Calculated properties

HSE06@PBE run on rock-salt AgCl [Fm-3m] finished: calculated energy gap = 2.35 eV; vs observed: band gap 3.2 eV (298 K)
PET-OMAD-S (machine-learned potential) run on Cu2AlGaS4 [I-4] finished: average volume per atom = 18.2 Å^3/atom
r2SCAN+rVV10 run on orthorhombic vanadium(IV) oxybromide [Immm] finished: crystal density = 4.54 g/cm3, E_compound − E_competing phases = 29 meV/atom, cohesive energy of the solid = 4.30 eV atom⁻¹
r2SCAN run on trigonal ZrCu2S3 [P-3m1] finished: crystal density = 4.69 g/cm3, E_compound − E_competing phases = 98 meV/atom, cohesive energy of the solid = 4.66 eV atom⁻¹, D(EF) = 0.39 per eV per atom
r2SCAN+U run on trigonal Fe2La3NaO9 [P3c1] finished: average volume per atom = 12.3 Å^3/atom
r2SCAN run on thallium monofluoride-I finished: average volume per atom = 21.6 Å^3/atom; vs observed: volume 21.91 Å³/atom (diffraction)
r2SCAN run on tetragonal dilithium tetrafluoroberyllate [I-42m] finished: ion-clamped dielectric constant = 1.78, lowest optical phonon frequency = 152 cm⁻¹, highest Γ-point phonon frequency including LO–TO splitting = 924 cm⁻¹, summed width of the hyperbolic frequency windows = 115 cm⁻¹, lowest polar transverse optical phonon frequency ωTO = 152 cm⁻¹
r2SCAN run on Zr6RuSb2 [P-6] finished: heat of formation = -0.55 eV atom⁻¹
r2SCAN run on rock-salt columbium carbide [Fm-3m], (111) biaxial strain, ε = +1.6% finished: softest optical mode frequency at q = 0 (negative if unstable) = 485.6 cm⁻¹
HSE06 run on rhombohedral caesium cyanide [R3m] finished: calculated direct band gap = 7.01 eV
PBEsol+DMFT at 600 K, paramagnetic run on cubic TcK2Br6 [Fm-3m], double counting: following, kelvin: 600 finished: maximum persistent local moment μ_loc (one Cartesian component, paramagnetic DMFT) = 2.8 Bohr magnetons, highest DMFT-calculated instantaneous local moment along the quantization axis = 3.03 Bohr magnetons
PBEsol run on 6H-carborundum [P6_3mc], uniaxial [0001] strain of -1.5% finished: mean lateral strain ε_lat = 0.154 %